First-principles data

compound & symmetry & functional & remark & result & measured \\
\hline
LaMg$_{2}$CrN$_{4}$ & Pmn2$_{1}$ & DFT (r2SCAN) & - & hole effective density of states (Nv) at 300 K 4.3e+20 cm⁻³; E(VB) − E(VB−1) in the spin channel of the valence-band maximum 0.00 eV; energy distance to the opposite-spin VBM 1.58 eV & - \\
SbSeI & P6$_{3}$mc & MACE-MPA-0+D3(BJ) (machine-learned potential) & - & arithmetic mean of the Voigt and Reuss shear moduli 10.52 GPa; Young's modulus (Voigt–Reuss–Hill average) 27.34 GPa; C$_{11}$ 43.06 GPa; C$_{12}$ 20.12 GPa; C$_{13}$ 11.33 GPa; C$_{33}$ 35.26 GPa & - \\
cubic Laves phase LaAl$_{2}$ & Fd$\bar{3}$m & DFT (r2SCAN) & metallic, and in good metals electrons carry most of the heat & electronic contribution to the thermal conductivity at 300 K (Wiedemann–Franz law) 15 W/m-K; B/G 1.45; longitudinal sound velocity 5.32 km/s; S-wave velocity V$_{S}$ 3.19 km/s; Debye sound velocity v$_{D}$ 3.53 km/s; Debye characteristic temperature 372 K; minimum lattice thermal conductivity κ$_{min}$ 0.82 W/m-K & Debye temperature 352 K (calorimetric, low-temperature heat capacity) \\
Y$_{2}$IrNi$_{3}$As$_{4}$ & P$\bar{4}$m2 & PBEsol+DMFT & - & largest persistent d-electron local moment in the paramagnet 0.150 μ_B; instantaneous d-shell moment (maximum over sites) 0.999 μ_B & - \\